Calculated properties

## Ag2 Pd1 Sn4 (C2/m)
DFT-r2SCAN results
hull distance: 64 meV/atom
atomisation energy per atom: 3.35 eV/atom
total DOS at the Fermi energy: 0.36 per eV per atom
bare electronic specific heat coefficient γ: 5.95 mJ/(mol K²)
density: 8.42 g/cm³
SOC-corrected formation energy: -0.077 eV/atom

## Al2 Hf2 Ni3 Pd1 (P3m1), uniaxially strained by -1% along [11-20]
PBEsol+DMFT results
Sommerfeld coefficient γ: 13.384 mJ/(mol K²)

## GeNi3Si2 (P4mm)
PBEsol+DMFT results
Sommerfeld coefficient γ: 8.814 mJ/(mol K²)

## amorphous Si87Zr13 oxynitride with 57% N
r2SCAN+rVV10 results
remark: a learned potential made the glass
vibrational contribution to the entropy at 300 K: 1.46 k_B per atom
zero point energy EZP: 104 meV/atom

## CsVI3 (P63/mmc)
r2SCAN+U+rVV10 results
vibrational entropy S_vib at T = 50 K: 63.5 J/(mol K)
vibrational entropy S_vib at T = 100 K: 128.0 J/(mol K)
vibrational entropy S_vib at T = 200 K: 206.5 J/(mol K)
vibrational entropy S_vib at T = 298 K: 254.5 J/(mol K)
vibrational entropy S_vib at T = 600 K: 341.0 J/(mol K)
vibrational entropy S_vib at T = 1000 K: 404.5 J/(mol K)

## marcasite FeTe2 (Pnnm), external pressure of 3 GPa
DFT-r2SCAN results
frequency of the lowest Γ-point optical mode (negative values denote imaginary frequencies): 118.6 1/cm
direction-averaged CLTE at 300 K: 8.218 ppm/°C
Grüneisen parameter at 300 K: 1.474
heat capacity Cp at 300 K: 70.47 J/(mol K)
entropy (298.15 K): 91.41 J/(mol K)
measured: FeTe2 (Pnnm) at ambient pressure: heat capacity 73.65 J/(mol K) (298.15 K, calorimetry), standard entropy 23.95 cal/(mol K) (298 K)

## Cr3 Cu1 Pt4 (P4/mmm)
PBEsol+DMFT results
remark: not the ground state
Sommerfeld coefficient γ: 60.872 mJ/(mol K²)

## Ba1 In4 Pt1 (Cmcm)
DFT-r2SCAN results
hull distance: 18 meV/atom
atomisation energy per atom: 3.50 eV/atom
total DOS at the Fermi energy: 0.35 per eV per atom
bare electronic specific heat coefficient γ: 4.92 mJ/(mol K²)
density: 8.45 g/cm³
SOC-corrected formation energy: -0.612 eV/atom

## Ba1 Gd1 O1 (P4/nmm)
PET-OMat, harmonic, at constant volume, on a structure that the potential relaxed and DFT didn't results
harmonic phonon heat capacity at 298 K calculated with a machine-learned potential: 69.0 J/(mol K)

## In1 Pd1 Zn1 Zr1 (F-43m)
DFT-r2SCAN results
hull distance: 45 meV/atom
atomisation energy per atom: 3.93 eV/atom
total DOS at the Fermi energy: 0.34 per eV per atom
bare electronic specific heat coefficient γ: 3.16 mJ/(mol K²)
density: 8.83 g/cm³

## B2 TiCo
PBEsol+DMFT results
Sommerfeld coefficient γ: 10.848 mJ/(mol K²)

## Co3 Nb1 (I4/mmm)
PBEsol+DMFT results
Sommerfeld coefficient γ: 27.184 mJ/(mol K²)

## Cr2V4Se9 (C2/c)
DFT-r2SCAN results
hull distance: 44 meV/atom
atomisation energy per atom: 4.14 eV/atom
total DOS at the Fermi energy: 0.31 per eV per atom
bare electronic specific heat coefficient γ: 10.9 mJ/(mol K²)
density: 5.61 g/cm³

## ordered MoTe0.5Se1.5 (P-6m2)
r2SCAN+rVV10 results
CV at 50 K: 16.5 J/(mol K)
CV at 100 K: 42.0 J/(mol K)
CV at 200 K: 63.0 J/(mol K)
CV at 298 K: 69.0 J/(mol K)
CV at 600 K: 73.2 J/(mol K)
CV at 1000 K: 74.4 J/(mol K)

## Au2 Bi1 P2 (Cmcm)
DFT-r2SCAN results
hull distance: 0.0 meV/atom
atomisation energy per atom: 3.31 eV/atom
total DOS at the Fermi energy: 0.36 per eV per atom
bare electronic specific heat coefficient γ: 4.20 mJ/(mol K²)
density: 10.44 g/cm³
SOC-corrected formation energy: -0.143 eV/atom

## Cu2 Pd1 Ti2 (P4/nmm)
DFT-r2SCAN results
hull distance: 14 meV/atom
atomisation energy per atom: 4.57 eV/atom
total DOS at the Fermi energy: 0.41 per eV per atom
bare electronic specific heat coefficient γ: 4.80 mJ/(mol K²)
density: 7.71 g/cm³